crystal  symmetry  system  method  remark  result  experiment
diamond-cubic C  -  Al interstitial migration, q=+3  HSE06  -  migration barrier in all three dimensions 1.96 eV  -
Ga2AlSb3  I-4m2  O on Sb's site, site 4f at 0 0.5 0.58  r2SCAN+rVV10 with HSE06 band edges  -  number of unpaired electrons per defect of charge +1 0.00; number of unpaired electrons per defect of charge 0 1; number of unpaired electrons per defect of charge -1 0.00; number of unpaired electrons per defect of charge -2 1; number of unpaired electrons per defect of charge -3 0.00  -
Cu3PO4  P-3m1  -  LDA  doubtful: it includes the strain energy of another functional's geometry  ΔEf -1.37 eV atom⁻¹  -
L12 CrPt3  Pm-3m  -  WC  -  computed energy band gap 0.00 eV  -
calcium indium fluoride (CaIn2F8)  C2/m  F_{i}, at the allowed chemical potentials that minimize its formation energy  r2SCAN with HSE06 band edges  -  defect formation energy of the +1 charge state for EF at the valence band edge 0.36 eV; defect formation energy of the 0 charge state for EF at the valence band edge 1.62 eV; defect formation energy of the -1 charge state for EF at the valence band edge 4.39 eV  -
Ni(N2H4)3(NO3)2  P-3c1  -  r2SCAN+rVV10 and HSE06  -  high-frequency relative permittivity 2.66; ionic dielectric constant 2.64; n 1.63; optical anisotropy Δn 0.104; electronic zero-frequency reflectivity R(0) 0.058; electronic polarizability 17.6 Å³ per formula unit  -
Ca2TiSnSi2O10  P-1  N on O's site, site 2i at 0.1 0.68 0.87, in the growth that favours it most  r2SCAN with HSE06 band edges  further charges may be stable  defect formation energy of the +1 charge state for EF at the valence band edge 1.73 eV; defect formation energy of the 0 charge state for EF at the valence band edge 3.44 eV; defect formation energy of the -1 charge state for EF at the valence band edge 5.56 eV  -
C2H2N6O4  P21/c  at 4 GPa  r2SCAN+rVV10  -  volume per atom 9.2 A^3/atom  C2H2N6O4 (P21/c) at ambient pressure: volume = 11.47 Å³/atom (293 K, diffraction)
NdMgSi2  I41/amd  -  r²SCAN  -  highest lattice vibrational frequency 472 cm⁻¹; centroid of the phonon DOS 218 cm⁻¹; Debye characteristic temperature from the first moment of the phonon spectrum 419 K; largest phonon DOS gap 19 cm⁻¹; ZPVE 40.6 meV atom⁻¹; constant-volume specific heat capacity at 298 K 0.399 J g⁻¹ K⁻¹  -
intermetallic Fe2CoAl  Immm  -  r²SCAN  -  volume scaling exponent of the magnetic moment 0.75; bulk modulus B 156 GPa  -
Rb2AsHCl6  Cm  -  r2SCAN+rVV10 shifted to the HSE06 gap  -  direct optical absorption onset E_onset at 1 μm⁻¹ 4.44 eV; computed energy difference ΔE (absorption onset minus band gap) 0.29 eV; direct optical absorption onset E_onset at 10 μm⁻¹ 4.60 eV; direct contribution to the absorption coefficient at 589 nm 0.00 per μm; η_max of an ideal 0.5 μm thick solar cell (direct transitions only) 0.0 %  -
lutetium platinum carbide (LuPtC2)  P4/nmm  -  r²SCAN  -  crystal density 12.71 g cm⁻³; avg. NN distance rNN 1.820 Å; a-axis lattice constant 3.688 Å; cell parameter along the c axis 7.571 Å; average Pt-site bond length (4 nearest neighbors) 2.296 Å  -